DFT results

Compound	Space group	Method	Remark	Result	lab value
Ca8In2Al	Immm, #71	DFT (r2SCAN)	-	energy above hull 45 meV/atom; cohesive energy 2.58 eV/atom; states at Fermi level 0.36 per eV per atom; unenhanced Sommerfeld coefficient 9.3 mJ/(mol K²); density 2.68 g/cm³	-
Hf4C2Se	R-3m, #166	DFT (r2SCAN)	-	energy above hull 51 meV/atom; cohesive energy 7.20 eV/atom; states at Fermi level 0.28 per eV per atom; unenhanced Sommerfeld coefficient 4.55 mJ/(mol K²); density 11.98 g/cm³; formation energy with spin-orbit coupling -1.026 eV/atom	-
Ba2CuAu3Ga4	P-4m2, #115	DFT (r2SCAN)	-	energy above hull 43 meV/atom; cohesive energy 3.49 eV/atom; states at Fermi level 0.54 per eV per atom; unenhanced Sommerfeld coefficient 12.7 mJ/(mol K²); density 9.00 g/cm³; formation energy with spin-orbit coupling -0.551 eV/atom	-
SrPt3O6	Cmmm, #65	DFT-PBEsol	-	lowest optical phonon at the zone centre (negative if imaginary) 102.2 cm⁻¹; mean linear thermal expansion coefficient at 300 K 5.372 10⁻⁶/K; mean Grüneisen parameter at 300 K 1.210; heat capacity at constant pressure at 300 K 191.1 J/(mol K); entropy at 298.15 K 198.6 J/(mol K)	-
GeS	Cmcm	r2SCAN+rVV10, harmonic	-	ratio of the lowest phonon gap's upper edge to its lower (1 if there is no gap) by r2SCAN 1.17; zero-point energy by r2SCAN 40.2 meV per atom; vibrational entropy at 298 K by r2SCAN 63.2 J/(mol K)	GeS (Pnma): standard entropy 17 cal/(mol K) (298.15 K)
Sc2PtAu	Amm2, #38	DFT (r2SCAN)	-	energy above hull 17 meV/atom; cohesive energy 5.36 eV/atom; states at Fermi level 0.58 per eV per atom; unenhanced Sommerfeld coefficient 5.48 mJ/(mol K²); density 10.4 g/cm³; formation energy with spin-orbit coupling -1.089 eV/atom	-
cadmium diarsenide (CdAs2)	I4122, #98	DFT (r2SCAN)	-	mean linear thermal expansion coefficient at 300 K 9.213 10⁻⁶/K; mean Grüneisen parameter at 300 K 0.780; heat capacity at constant pressure at 300 K 71.79 J/(mol K); entropy at 298.15 K 117.15 J/(mol K)	-
CeCr4Se8	R-3m, #166	DFT (r2SCAN)	-	energy above hull 44 meV/atom; cohesive energy 3.97 eV/atom; states at Fermi level 0.42 per eV per atom; unenhanced Sommerfeld coefficient 12.9 mJ/(mol K²); density 5.31 g/cm³	-
V5MoAl2	I4/mmm, #139	DFT (r2SCAN)	-	energy above hull 64 meV/atom; cohesive energy 4.73 eV/atom; states at Fermi level 0.56 per eV per atom; unenhanced Sommerfeld coefficient 10.64 mJ/(mol K²); density 5.88 g/cm³	-
ZrRe2	P63/mmc	DFT (r2SCAN)	-	superconducting gap 1.5 meV; gap spread 25 %; London penetration depth 66 nm; coherence length 29 nm; Sommerfeld coefficient with phonon enhancement 10 mJ/(K² mol of formula units); states of both spins at Fermi level 0.73 per eV per atom	Sommerfeld coefficient 12.9 mJ/(mol K²) (at low temperatures, from the heat capacity, on a polycrystal)
Ti3Cu4Ga2	C2/m, #12	DFT (r2SCAN)	-	energy above hull 32 meV/atom; cohesive energy 4.19 eV/atom; states at Fermi level 0.50 per eV per atom; unenhanced Sommerfeld coefficient 10.53 mJ/(mol K²); density 7.14 g/cm³	-
Cu2SnSe2S	Cmc21, #36	DFT (r2SCAN)	-	vibrational entropy (50 K) 32.4 J/(mol K); vibrational entropy (100 K) 86.4 J/(mol K); vibrational entropy (200 K) 168.6 J/(mol K); vibrational entropy (298 K) 223.8 J/(mol K); vibrational entropy (600 K) 325.2 J/(mol K); vibrational entropy (1000 K) 400.8 J/(mol K)	-
NaSbN2	R-3m, #166	DFT-PBEsol	doubtful	lowest optical phonon at the zone centre (negative if imaginary) 137.5 cm⁻¹; mean linear thermal expansion coefficient at 300 K 11.49 10⁻⁶/K; thermal expansion coefficient across the c axis at 300 K 8.090 10⁻⁶/K; mean Grüneisen parameter at 300 K 1.382; heat capacity at constant pressure at 300 K 78.72 J/(mol K)	-
Mo5B3	I4/mcm	DFT (r2SCAN)	-	isochoric heat capacity (50 K) 18.4 J/(mol K); isochoric heat capacity (100 K) 70.4 J/(mol K); isochoric heat capacity (200 K) 132.0 J/(mol K); isochoric heat capacity (298 K) 160.8 J/(mol K); isochoric heat capacity (600 K) 188.0 J/(mol K); isochoric heat capacity (1000 K) 195.2 J/(mol K)	-
amorphous InGaZnO (atomic ratio In:Ga:Zn:O = 14.3:14.3:14.3:57.1)	-	r2SCAN+rVV10	a learned potential made the glass	vibrational entropy at 300 K 2.63 k_B per atom; zero-point energy 62.9 meV/atom	-
Ni5CuAu3	Imm2, #44	PBEsol+DMFT	-	electronic heat capacity coefficient γ 92.97 mJ/(mol K²)	-
Y6IrS5	C2/m, #12	DFT (r2SCAN)	-	energy above hull 0.0 meV/atom; cohesive energy 5.93 eV/atom; states at Fermi level 0.60 per eV per atom; unenhanced Sommerfeld coefficient 17.0 mJ/(mol K²); density 5.56 g/cm³; formation energy with spin-orbit coupling -2.048 eV/atom	-
Ti12CoZn3	P4/mmm, #123	DFT (r2SCAN)	-	energy above hull 88 meV/atom; cohesive energy 4.15 eV/atom; states at Fermi level 1.05 per eV per atom; unenhanced Sommerfeld coefficient 39.7 mJ/(mol K²); density 5.42 g/cm³	-
BaZnSb2	P4/nmm, #129	r2SCAN+rVV10	-	energy above hull 6 meV/atom; cohesive energy 3.13 eV/atom; states at Fermi level 0.10 per eV per atom; unenhanced Sommerfeld coefficient 0.96 mJ/(mol K²); density 6.23 g/cm³; formation energy with spin-orbit coupling -0.752 eV/atom	BaZnSb2 (SrZnBi2 type, I4/mmm): density 6.12 g/cm³ (single crystal, X-ray density, X-ray diffraction)
Y3PdSe2	Fddd, #70	DFT (r2SCAN)	-	energy above hull 46 meV/atom; cohesive energy 5.21 eV/atom; states at Fermi level 0.50 per eV per atom; unenhanced Sommerfeld coefficient 7.14 mJ/(mol K²); density 6.02 g/cm³	-
Rb2CuAuBr6	I4/mmm	r2SCAN+rVV10	-	isochoric heat capacity (50 K) 161 J/(mol K); isochoric heat capacity (100 K) 212 J/(mol K); isochoric heat capacity (200 K) 238 J/(mol K); isochoric heat capacity (298 K) 244 J/(mol K); isochoric heat capacity (600 K) 248 J/(mol K); isochoric heat capacity (1000 K) 249 J/(mol K)	-
CaLaIn	P63/mmc, #194	DFT (r2SCAN)	-	energy above hull 0.0 meV/atom; cohesive energy 3.37 eV/atom; states at Fermi level 0.15 per eV per atom; unenhanced Sommerfeld coefficient 1.08 mJ/(mol K²); density 5.05 g/cm³	-
Sr2Bi4Sb	Fmmm	r2SCAN+rVV10	-	energy above hull 109 meV/atom; cohesive energy 2.95 eV/atom; states at Fermi level 0.52 per eV per atom; unenhanced Sommerfeld coefficient 8.61 mJ/(mol K²); density 7.92 g/cm³; formation energy with spin-orbit coupling -0.544 eV/atom	-
Cr3Pt	Pm-3n, #223	DFT (r2SCAN)	-	energy above hull 93 meV/atom; cohesive energy 4.18 eV/atom; states at Fermi level 0.59 per eV per atom; unenhanced Sommerfeld coefficient 5.56 mJ/(mol K²); density 10.45 g/cm³; formation energy with spin-orbit coupling -0.147 eV/atom	-